Computed values

Within PBE0, sodium nitrite (NaNO₂) (space group Imm2, no. 44) is found to have a volume per atom of 13.5 Å³ per atom. As measured, NaNO2 (Imm2) has a volume of 13.92 Å³/atom (diffraction).
Within EAM (force field), AlTa₈ (space group I4/mmm, no. 139) (-0.5% biaxial strain in the (001) plane) is found to have a volume per atom of 18.0 Å³ per atom.
Within r2SCAN meta-GGA, titanium trialuminide (TiAl₃) (space group P4/mmm, no. 123) is found to have a volume per atom of 16.1 Å³ per atom.
Within r2SCAN meta-GGA, Zn₂AgMgCa (space group Imm2, no. 44) is found to have a volume per atom of 20.8 Å³ per atom.
TeO3 (space group R-3c) (-1% biaxial strain in the (0001) plane) was studied in r2SCAN meta-GGA, where its volume per atom equals 11.3 Å³ per atom. When unstrained TeO3 (R-3c) is measured, the volume is 11.27 Å³/atom (diffraction).
AuTaS3 (space group Pnma) was studied in r2SCAN meta-GGA, where its volume per atom equals 21.9 Å³ per atom.
Rh₂Ba₆PBr₃ (space group C2/m, no. 12) was studied in r2SCAN+rVV10, where its volume per atom equals 35.1 Å³ per atom.
LiZn2GaS4 (space group I-42m) (at 5 GPa) was studied in optB88-vdW, where its volume per atom equals 19.0 Å³ per atom.